Computed values

With HSE06 hybrid DFT, we obtain for LiLaSTe (No. 166) a cell volume per atom of 27.6 Å³ per atom. With HSE06 hybrid DFT, we obtain for Zn in an interstitial position (Zn(i)) in zinc-blende InAs (No. 216) a (2+/1+) thermodynamic transition level above the valence band edge of 0.41 eV, a (2+/1+) thermodynamic transition level below the conduction band edge of 0.01 eV, a (1+/0) thermodynamic transition level above the valence band edge of 0.43 eV and a (1+/0) thermodynamic transition level below the conduction band edge of 0.00 eV. Calculations on GaZn2Ni2 (No. 12) with r2SCAN meta-GGA yield a DOS(E_F) of 0.28 per eV per atom. With r2SCAN+D3(BJ), we obtain for Be4Se3O (No. 38) (remark: without LO-TO splitting) a maximum zone-center phonon frequency (no LO-TO splitting) of 659 1/cm. Calculations on As2O5 (No. 19) (600 K) with r2SCAN meta-GGA yield an intragrain lattice thermal conductivity along a for a grain size of 100 nm of 3.6 W m-1 K-1, a κ_L along b in a single 100 nm grain of 1.3 W m-1 K-1 and a κ_L along c in a single 100 nm grain of 1.5 W m-1 K-1. Calculations on Mn6ZrSi6 (No. 191) with r2SCAN meta-GGA yield a NN Si–Si separation of 2.43 Å, a Mn–Si nearest-neighbor distance of 2.44 Å and a Zr–Si nearest-neighbor distance of 2.72 Å. With HSE06 + spin-orbit coupling, we obtain for LaTe2 (No. 28) a 300 K intrinsic carrier concentration of 2.5e+19 cm⁻³, a 600 K intrinsic carrier concentration of 5.9e+19 cm⁻³ and a 900 K intrinsic carrier concentration of 1.1e+20 cm⁻³. With r2SCAN meta-GGA, we obtain for Gd3Lu4ScH8O8 (P1) a density of 7.08 g/cm^3, a decomposition energy (negative if stable) of 65 meV per atom and a crystal binding energy relative to isolated atoms of 5.50 eV per atom. With RPA, on RPBE's structures, we obtain for a ZnZr2N(0001) slab (No. 194) (sites: 1) a hydrogen adsorption energy in the random phase approximation of -1.43 eV. With r2SCAN meta-GGA, we obtain for half-Heusler SnPtZr (-1.5% [001] uniaxial strain) a lowest optical phonon frequency at Γ (imaginary shown as negative) of 166.5 1/cm. Calculations on Al2Zn2Ba (No. 139) with r2SCAN meta-GGA yield a bulk modulus of 53 GPa. Calculations on a Ba3Sb4(101) slab (No. 43) (Sb-terminated, with Sb and 2 Ba beneath) with r2SCAN+rVV10 yield a work function φ of 3.56 eV. With r2SCAN meta-GGA, we obtain for Ge3Sb4O12 (No. 220) a largest longitudinal component of the piezoelectric stress tensor in any direction of 0.09 C m⁻², a maximum d_33 over all directions of 1.1 pC/N, a maximum shear piezoelectric coefficient d of 1.9 pC/N, an absolute value of the hydrostatic piezoelectric charge coefficient of 0.0 pC/N, a largest longitudinal piezoelectric voltage constant of 11.7 mV m/N and a largest electromechanical coupling k_t² of 0.1 %. With r2SCAN meta-GGA, we obtain for Pt5Ta (No. 12) a computed energy band gap of 0.00 eV. Calculations on GaIrRuZr (No. 216) with r2SCAN meta-GGA yield an ω_p of 0.85 eV, a r.m.s. Fermi speed of 3.55 ×10⁵ m/s and a resistivity–mean free path product (ρλ) of 286 ×10⁻¹⁶ Ω m². With r2SCAN shifted to the HSE06 gap, we obtain for AuAgS2 (No. 14) a computed onset energy in excess of the band gap E_g of 0.54 eV, a threshold energy for direct absorption of 10 per micrometer of 1.79 eV and an ideal solar cell efficiency η (thickness L = 0.5 μm, direct absorption) of 16.8 %. With r2SCAN+rVV10, we obtain for Ca3SbP (Pnma) (at 600 K) a third-order anharmonic force in classically sampled thermal configurations as a percent of the harmonic force of 27, a percentage contribution of four-phonon processes to the scattering of heat-carrying phonons of 23 and a coherences' conductivity κ_C as a percentage of total lattice thermal conductivity of 37. Calculations on Au2Cu3La2 (No. 12) with r2SCAN meta-GGA yield a density of states at the Fermi level with spin-orbit coupling of 0.54 per eV per atom. With r2SCAN meta-GGA, we obtain for AgCs2Cl (No. 160) (remark: without LO-TO splitting) a maximum zone-center phonon frequency (no LO-TO splitting) of 110 1/cm. With r2SCAN+D4, we obtain for BaMn2P2 (I4/mmm) a compressional wave velocity v_p of 4.67 km s⁻¹, a transverse sound velocity v_t of 2.78 km s⁻¹ and a θ_Debye of 329 K. As measured, it has a Debye temperature of 348 K (ThCr2Si2-type tetragonal, single crystal, calorimetric, low-temperature heat capacity). With r2SCAN+SOC, we obtain for In2Cu6N (No. 225) a cell volume per atom of 13.2 Å³ per atom. Calculations on Mg2MnSnO6 (R3) with r2SCAN+U yield a Mg-projected mean phonon frequency of 340 1/cm, a Mn-projected mean phonon frequency of 337 1/cm, a Sn-projected mean phonon frequency of 211 1/cm and an O-projected mean phonon frequency of 465 1/cm. Calculations on Pb2TeSe6 (No. 162) with DFT-LDA yield a density of electronic states g(E) within roughly 0.2 eV on either side of the Fermi level of 0.584 states/eV per atom. With r2SCAN meta-GGA, we obtain for NASICON-type Hf2Na4Ge3O12 a convex hull distance ΔE_hull of 9 meV per atom, a crystal binding energy relative to isolated atoms of 5.45 eV per atom, a density of 4.96 g/cm^3 and a formation enthalpy with spin-orbit coupling of -2.463 eV per atom.